Simulation summary

DFT-r2SCAN gives Au3PSe4 (Pmn21) a volume per atom of 25 Å³/atom. GAM predicts that tetragonal AlHf4N4 (I4/m) (pressurized to 16 GPa) has a volume per atom of 12 Å³/atom. DFT-r2SCAN gives hexagonal Ru2Te (P63/mmc) a volume per atom of 18 Å³/atom. rVV10 predicts that rhombohedral LaBr2I (R-3m) has a volume per atom of 34 Å³/atom. r2SCAN+rVV10 predicts that monoclinic CsNiPaS3 (P21/m) has a volume per atom of 26 Å³/atom. r2SCAN+rVV10 gives C10H11NO4 (P-1) a volume per atom of 9 Å³/atom. r2SCAN+U predicts that monoclinic Ba4YNp3O12 (C2/m) has a volume per atom of 17 Å³/atom. DFT-HSE06 gives tetragonal KRbZrCl4Br2 (I-4) a volume per atom of 33 Å³/atom. HSE06+D3 gives monoclinic C3BrN (P21/m) a volume per atom of 20 Å³/atom. r2SCAN+U predicts that tetragonal UGeMoO6 (P42nm) has a volume per atom of 12 Å³/atom. r2SCAN+U gives TlFe3F9 (Amm2) a volume per atom of 15 Å³/atom. r2SCAN+rVV10 predicts that RbGaI2 (R-3m) has a volume per atom of 42 Å³/atom. DFT-r2SCAN predicts that ZnVN2 (Pna21) has a volume per atom of 11 Å³/atom. DFT-PBEsol predicts that AuAsO2 (P21/m) (-1.6% biaxial strain in the (001) plane) has a volume per atom of 14 Å³/atom. r2SCAN+rVV10 predicts that wülfingite (Zn(OH)2) has a volume per atom of 10 Å³/atom. Experimentally, it has a volume of 10.66 Å³/atom (120 K, diffraction). rigid-ion Morse (force field) gives columbite-type SnO2 (under uniaxial strain of -2.4% in the [001] direction) a volume per atom of 12 Å³/atom. Measurements on unstrained SnO2 (P42/mnm) find a volume of 11.92 Å³/atom (diffraction).